Ba2LaAg5S6 in C2/m | DFT-r2SCAN | average frequency weighted by the Ag partial VDOS 78 1/cm | average frequency weighted by the Ba partial VDOS 84 1/cm | average frequency weighted by the La partial VDOS 111 1/cm | average frequency weighted by the S partial VDOS 209 1/cm
K4IBr3 in Pm-3m | r2SCAN+rVV10 | mean atomic volume 37 Å3/atom
CsAgBrF in P63mc | r2SCAN+rVV10 shifted to the HSE06 gap | long-wavelength limit of the optical refractive index n∞ 1.74 | ε∞ 3.01 | n(589 nm) 1.78 | optical birefringence (λ → ∞) 0.113 | refractive-index anisotropy at 589 nm 0.138 | Abbe number (νd) 23
C20H22Br2I2N8O4S2 in P-1 | r2SCAN+rVV10 | I quadrupolar coupling constant CQ (absolute value) 2099 MHz | highest-frequency I NQR line 630 MHz | EFG tensor eigenvalue Vzz for Br -8.32 ×10²¹ V/m² | asymmetry parameter of the electric field gradient at Br 0.96 | Br quadrupolar coupling constant CQ (absolute value) 62.1 MHz | highest-frequency Br NQR line 35.5 MHz
BaCaZnAs2 in Cmc21 | r2SCAN+rVV10 | elastic constant C44 24.0 GPa | elastic constant C55 34.8 GPa | elastic constant C66 47.2 GPa
MgYZn in P-62m, (10-10) surface, 6.4 Å film | DFT-r2SCAN | vacuum work function 3.1 eV
Mg3NiIr2 in Cmmm | DFT-r2SCAN | mean Mg Bader volume 5.0 Å^3 | mean Ni Bader volume 18.9 Å^3 | mean Ir Bader volume 26.5 Å^3
Hf3Co4Si4 in Immm | DFT-r2SCAN | D_calc 9.73 g/cm^3 | signed distance to the hull of all other phases (positive above) 14 meV per atom | cohesive energy 5.89 eV atom⁻¹ | DOS(EF) 0.44 per eV per atom
Al4CO4 in Cmc21, C-on-Al antisite defect (CAl), 8b position, fractional coordinates 0.23, 0.34, 0.79 | r2SCAN with HSE06 band edges | ZPL position for hole capture by a center of charge 0 2.79 eV | Franck–Condon shift for hole capture at charge 0 0.29 eV | photoluminescence peak energy for radiative recombination of a valence-band hole with the defect in charge state 0 2.50 eV | emission linewidth at room temperature for hole capture by the 0 charge state 0.29 eV
Li2NiZrO4 in I-4m2 | r2SCAN+U | distance to the convex hull 16 meV per atom | D_calc 4.91 g/cm^3
Na2SnCl4 in Cmmm | DD-r2SCANH | calculated band gap 5.0 eV
Cu3In2(PO4)4 in P21/c | DFT-r2SCAN | electron DOS effective mass 10 mₑ | electron effective density of states (Nc) at room temperature 8.2e+20 cm^-3 | energy separation to the next conduction band of the same spin 0.02 eV | hole eff. mass 5.7 mₑ | valence band DOS mass 5.5 mₑ | effective density of states in the valence band at room temperature 3.2e+20 cm^-3
YSc2Pt9 in P4/mmm | DFT-r2SCAN | ε′(633 nm) 22 | ε2 at 633 nm 26
NbO2 in P21/c, electron carriers | r2SCAN with spin–orbit coupling (remark: The undoped crystal's own electrons and holes change the coefficient by 10 μV/K or more up to 10¹⁹ per cm³ at 600 K and up to 10²⁰ at 900 K, and the second set's often at heavier doping and lower temperature too. Those values hang on the gap, and on giving electrons and holes the same relaxation time. r2SCAN usually makes a gap too narrow. HSE06 gives these bands a gap of 1.16 eV) | thermoelectric power at room temperature and a carrier density of 1e+18 cm⁻³ -529 μV K⁻¹ | thermoelectric power at room temperature and a carrier density of 1e+19 cm⁻³ -336 μV K⁻¹ | thermoelectric power at room temperature and a carrier density of 1e+20 cm⁻³ -164 μV K⁻¹ | thermoelectric power at room temperature and a carrier density of 1e+21 cm⁻³ -56 μV K⁻¹
C9H5N in P-1, +1.5% biaxial strain parallel to (001) | rVV10 | mean atomic volume 11 Å3/atom [experimental value: unstrained C9H5N (P-1): volume = 11.28 Å³/atom (120 K, diffraction)]
C26H24Cl2CoN4O8 in P-1 | r2SCAN+rVV10 | mean N Bader volume 15.0 Å^3 | mean H Bader volume 4.7 Å^3 | mean Co Bader volume 9.1 Å^3 | mean C Bader volume 9.8 Å^3 | mean O Bader volume 16.6 Å^3 | mean Cl Bader volume 32.8 Å^3
EuHgSn in P63mc | DFT-r2SCAN | net magnetization 0.99 T | spin polarization at the Fermi level 65 %
Ag2InGaSe4 in I-4, Ga-on-In antisite defect (GaIn), at the chemical potential limit most favorable to the defect | r2SCAN+rVV10 with HSE06 band edges | formation energy (charge 0, Fermi level at VBM) 0.05 eV
Ni5Pt in Cmmm | DFT-PBEsol | current-weighted electron mean free path at room temperature 46 nm | spin polarisation of the current towards the majority spin 72 %
tetradymite (Bi14Te13S8) | r2SCAN+rVV10 | modulus of elasticity in shear 17.7 GPa | modulus of elasticity 44.3 GPa | Poisson's ratio (μ) 0.25 | D_calc 7.23 g/cm^3 | bulk modulus B 26.4 GPa | universal elastic anisotropy index 1.9
RuAl(110) deposited on Sr-terminated orthorhombic perovskite-structured SrZrO3(101) | r2SCAN+rVV10 (remark: this method failed a lab check: a work of adhesion's change between two substrates) | interfacial work of separation 1.13 J/m^2 | adhesion energy Wad (capped at twice the metal's surface energy) 1.13 J/m^2 | Young's contact angle 126 °
Ba2Cd2Au4ZnAg in C222 | DFT-PBEsol | formation energy from the elements -0.4 eV atom⁻¹
FeTeSe in P2/m | DFT-r2SCAN | elastic constant C44 31.8 GPa | elastic constant C55 36.5 GPa | elastic constant C66 26.0 GPa | elastic constant C15 18.1 GPa | elastic constant C25 4.2 GPa | elastic constant C35 26.5 GPa
Sr2NbO4Cl in Pbcm | DFT-r2SCAN | mean atomic volume 19 Å3/atom